Computed values

* Sr2PdPtGa4 (Amm2): r2SCAN EFG Vzz (Pd) 6.68 ×10²¹ V/m², EFG asymmetry (Pd) 0.14, magnitude of the Pd quadrupole coupling constant 107 MHz, position of the highest-frequency peak in the palladium NQR spectrum 31.9 MHz
* BaZn₂As₂ (P3̄m1, #164): r2SCAN mh (∥ ab) 0.29 mₑ, c-axis hole mass mh,c 0.62 mₑ
* La₃In₄Ge(100) surface (I4/mcm, #140), La-terminated, with 2 In beneath: r2SCAN WF 3.50 eV
* Y₅ScN₆ (C2/m, #12), Nᵢ center, at the allowed chemical potentials that minimize its formation energy: r²SCAN with HSE06 band edges (remark: further charges may be stable) midgap formation energy 2.90 eV
* KTaₓNb₁₋ₓO₃ (x = 0.5)/Na₀.₅Ag₀.₅Nb₀.₅Sb₀.₅O₃ heterojunction, pseudomorphic on KTa₀.₅Nb₀.₅O₃(001): a dielectric-dependent hybrid + spin-orbit coupling (remark: this method failed a lab check: barrier for electrons) conduction band discontinuity ΔEc (positive if higher in Na₀.₅Ag₀.₅Nb₀.₅Sb₀.₅O₃) 0.399 eV
* Lu₂TiO₅ (Pnma, #62), 300 K: r2SCAN lattice thermal conductivity along the a axis 5.5 W m-1 K-1, LTC along the b-axis 9.2 W m-1 K-1, κph ∥ c 6.3 W m-1 K-1
* La₂InFeO₆ (R3̄, #148): PBEsol (remark: not the ground state) E_f -2.45 eV per atom
* ZrVO₄F (C2/m, #12), CB electrons: r²SCAN + spin-orbit coupling Seebeck coefficient at 300 K and a carrier concentration of 1e+18 cm⁻³ -571 uV/K, Seebeck coefficient at 300 K and a carrier concentration of 1e+19 cm⁻³ -374 uV/K, Seebeck coefficient at 300 K and a carrier concentration of 1e+20 cm⁻³ -186 uV/K, Seebeck coefficient at 300 K and a carrier concentration of 1e+21 cm⁻³ -50 uV/K
* C₁₁H₉Cl₂NO₆ (P1̄, #2): r²SCAN+rVV10 shifted to the HSE06 gap refractive index nearly perpendicular to (100) at a wavelength of 589 nm 1.74, index of refraction at 589 nm along a principal axis tilted 16° from b 2.02, refractive index at 14° from [001] at a wavelength of 589 nm 2.42
* PtCoO₂ (011̄2) covered by Cu (001): r²SCAN+rVV10 (remark: this method failed its lab check) interface separation energy 2.53 J m⁻², min(W_sep, 2γ_metal) 2.53 J m⁻², wetting angle θ 75 deg
* V7S8 (C2): r2SCAN largest local spin moment inside an integration sphere 2.09 μB
* Mn₂CoGe (F4̄3m, #216): LDA net spin moment 0.75 μB per atom; vs measured: saturation moment per atom = 0.7475 μB (polycrystal, 5 K, SQUID)
* Cs₂LiRhI₆ (P3̄m1, #164): r²SCAN+rVV10 mh (∥ ab) 1.1 mₑ, c-axis hole mass mh,c 1.9 mₑ
* Sm₂ReO₅ (P4/n, #85): r2SCAN one-dimensional rms displacement of Sm atoms at 0 K 0.031 Å, one-dimensional rms displacement of Re atoms at 0 K 0.026 Å, one-dimensional rms displacement of O atoms at 0 K 0.055 Å
* BaLaGe (P4/nmm, #129): r2SCAN ħω_p 1.52 eV, √⟨v_F²⟩ 2.83 ×10⁵ m/s, ρλ 67.9 ×10⁻¹⁶ Ω m², smallest intraband plasma frequency 0.29 eV, maximum plasma frequency 1.85 eV, ρλ product along the best axis 46.5 ×10⁻¹⁶ Ω m²
* LaAlSn₂ (P3̄m1, #164): HSE06 E_f -0.45 eV per atom
* Li3BiO(OH)4·2H2O (P-1): r²SCAN+rVV10 mean atomic volume 8.0 A^3/atom
* Ba₃Sn₂P₄ (P2₁/c, #14), Va_{P} center, Wyck. 4e, frac. coords [0.07, 0.68, 0.2]: DD-RSH-CAM (remark: further charges may be stable) (+/0) CTL above the VBM 1.41 eV, (+/0) CTL below the CBM 0.02 eV
* IrSn₂ (Fm3̄m, #225): HSEsol calculated energy band gap 0.00 eV; vs measured: band gap = 0 eV (a metal, no gap)
* C₄H₆N₄O₃S₂ (P1̄, #2): HISS (remark: doubtful) hole eff. mass (directional harmonic avg.) 7.935 mₑ
* CaMoO₄(010) surface (C2/m, #12), terminated by 2 O (out of 6 O), with Ca, a half layer of Mo, 4 O (out of 6 O) and Ca₂Mo₂O₄ beneath, from the bulk band edges: HSE06 conduction band minimum below the vacuum level 2.37 eV
* SiZrON glass (37.8 at.% Si, 4.2 at.% Zr, 5.8 at.% O and 52.2 at.% N): r²SCAN with HSE06's shift (remark: a learned potential made the glass) calculated band gap energy by the Tauc method 3.47 eV, index of refraction (n) for 633 nm light 2.098
* RaLa₂ZnO₅ (I4/mcm, #140): r2SCAN VB1–VB2 splitting 0.00 eV
* Cs₃Ca₂USe₆ (C2/m, #12): r²SCAN+rVV10 number of 5p electrons per cesium atom in filled states 6.0, occupied Cs 5p band center relative to the valence band maximum -8.24 eV, number of 6d electrons per uranium atom in filled states 2.6, number of 5f electrons per uranium atom in filled states 2.8, occupied U 5f band center relative to the valence band maximum -0.55 eV, number of 4p electrons per selenium atom in filled states 5.0